DFT results

formula  symmetry  system  theory  remark  result  experiment
Cs₂SiOS₂  P1̄, No. 2  -  r2SCAN+rVV10  -  per-atom electron population of the occupied Cs(5p) states 6.0; occupied Cs 5p band centre relative to the VBM -7.45 eV; per-atom electron population of the occupied Si(3p) states 1.5; occupied Si 3p band centre relative to the VBM -5.44 eV; per-atom electron population of the occupied O(2p) states 5.1; occupied O 2p band centre relative to the VBM -4.06 eV  -
Co₄FeMn₅  P4/mmm, No. 123  -  DFT (r2SCAN)  -  plasma frequency ωp 3.21 eV; root-mean-square Fermi velocity 2.63 ×10⁵ m/s; bulk resistivity × electron mean free path 14.9 ×10⁻¹⁶ Ω m²; lowest free-carrier plasma energy 2.73 eV; largest principal plasma frequency 3.42 eV; resistivity–mean free path product along the best axis 12.7 ×10⁻¹⁶ Ω m²  -
Mg2SnGeN4  Pmn21  Mg vacancy, in equilibrium with the phases into which the crystal would decompose  r2SCAN with HSE06 band edges  -  ΔHf (EF = E_VBM + Eg/2) 5.65 eV  -
GaAgSiS₄  I4̄, No. 82  substitutional P on the Si site (P_{Si}), under the most favorable growth conditions for the defect  r2SCAN with HSE06 band edges  further charges may be stable  ΔHf (EF = E_VBM + Eg/2) 0.91 eV  -
ScLa₅  Cmmm, No. 65  -  DFT (r2SCAN)  -  electric field gradient Vzz at Sc -0.74 ×10²¹ V/m²; scandium electric field gradient (EFG) asymmetry parameter 0.42; Sc quadrupolar coupling magnitude 3.94 MHz; highest zero-field quadrupole resonance frequency of the Sc nuclei 0.829 MHz  -
Zn₂SrF₆  C2/m, No. 12  -  DFT (r2SCAN)  -  single-crystal elastic constant C46 6.2 GPa  -
GaPd  P2₁3, No. 198  -  DFT (r2SCAN)  -  E_form -0.7 eV per atom  formation enthalpy -143 kJ/mol, or -0.742 eV per atom (by high-temperature direct synthesis calorimetry)
Ni₂TbSi₂  I4/mmm, No. 139  -  DFT (r2SCAN)  -  smallest zone-centre mode Grüneisen parameter γi (ω > 50 cm⁻¹) 1.34; −∂ln ω/∂ln V of the highest-frequency phonon at Γ 2.29; pressure coefficient of the highest zone-center phonon frequency 6.00 cm⁻¹ per GPa; ω_max(Γ) without LO-TO splitting 385 1/cm; dω/dP of the highest Raman-active mode 6.00 cm⁻¹ per GPa; bulk modulus under hydrostatic pressure 147 GPa  -
Sr4RhCu3  Pmm2  -  DFT (r2SCAN)  -  electric field gradient Vzz at Rh 3.28 ×10²¹ V/m²; rhodium electric field gradient (EFG) asymmetry parameter 0.14  -
LiRhS2  P-3m1  +1.5% shear strain between [0001] and [1-100]  DFT (r2SCAN)  -  lowest Γ-point phonon frequency excluding acoustic modes (imaginary reported as negative) 166.7 1/cm; average high-frequency dielectric constant 11.67; zero-frequency electronic refractive index (directional average) 3.416  -
In₂PdCuAu₆  P3m1, No. 156  2/2 superlattice  r2SCAN-L  doubtful: it includes the strain energy of another functional's geometry  E_form 0.0 eV per atom  -
AcTlS₂  R3̄m, No. 166  -  r2SCAN+rVV10  -  average volume per atom 31 A^3/atom  -
Ca₁₁Si₄O₁₈S  I4/mmm, No. 139  (101)-oriented surface, Ca termination above 2 O, from the bulk band edges  DFT (r2SCAN)  -  surface ionisation energy 5.3 eV  -
PtNa₂Se₂  Cmc2₁, No. 36  (010)-oriented surface, Se termination above Na  DFT (r2SCAN)  -  energy of occupied surface states above the valence band maximum 0.55 eV; direction-averaged surface stress (tensile positive) -0.2 N/m  -
ZnHg₂S₃  Cmc2₁, No. 36  T = 300 K  DFT (r2SCAN)  -  lattice thermal conductivity κL in the a direction 0.62 W/(m K); κL along b 0.67 W/(m K); lattice part of the thermal conductivity along c 0.99 W/(m K)  -
CdAu₅Li₆  Immm, No. 71  -  DFT (r2SCAN)  -  plasma frequency ωp 6.93 eV; root-mean-square Fermi velocity 10.5 ×10⁵ m/s; bulk resistivity × electron mean free path 11.3 ×10⁻¹⁶ Ω m²; lowest free-carrier plasma energy 6.32 eV; largest principal plasma frequency 7.36 eV; resistivity–mean free path product along the best axis 10.3 ×10⁻¹⁶ Ω m²  -
Ag₄PdMg₅  P4/mmm, No. 123  -  DFT (r2SCAN)  -  plasma frequency ωp 7.83 eV; root-mean-square Fermi velocity 11.8 ×10⁵ m/s; bulk resistivity × electron mean free path 9.77 ×10⁻¹⁶ Ω m²; lowest free-carrier plasma energy 7.56 eV; largest principal plasma frequency 7.96 eV; resistivity–mean free path product along the best axis 9.25 ×10⁻¹⁶ Ω m²  -
GdLiTe₂  R3̄m, No. 166  -  r2SCAN+rVV10  -  per-atom electron population of the occupied Gd(5d) states 1.9; per-atom electron population of the occupied Gd(4f) states 7.1; occupied Gd 4f band centre relative to the VBM -5.18 eV; per-atom electron population of the occupied Te(5s) states 1.7; occupied Te 5s band centre relative to the VBM -10.34 eV; per-atom electron population of the occupied Te(5p) states 4.8  -
VNbLi₂S₄  P6̄m2, No. 187  -  DFT (r2SCAN)  -  E_above_hull 18 meV/atom; atomisation energy per atom 4.68 eV per atom; crystallographic density Dx 3.84 g/cm^3  -
Ga₂La₈Ge  C2/m, No. 12  -  DFT (r2SCAN)  -  average volume per atom 31 A^3/atom  -
MoTl₃F₆  R3̄m, No. 166  -  hybrid DFT (HSE06)  -  magnitude of the largest Mo magnetic moment within atomic spheres 1.77 μ_B  -
ordered ZnGa₁.₅Al₀.₅  P2₁/m, No. 11  -  DFT (r2SCAN)  -  nearest-neighbour bond length d(Zn–Ga) 2.51 angstrom; shortest Ga–Ga distance 2.64 angstrom; nearest-neighbour bond length d(Ga–Al) 2.65 angstrom  -
SiTe  Cmc21  -  PET-OMAD-S+D3(BJ) (machine-learned potential)  doubtful: it relaxed to a cell whose proportions differ from the given one's by over 8%  average volume per atom 25 A^3/atom  -
P4/nmm WO3(001) on Pnna GeAsSe(001)  -  -  r2SCAN+rVV10 with HSE06 band edges  -  hole barrier from WO₃ into GeAsSe -2.11 eV; electron barrier from GeAsSe into WO₃ -2.72 eV  -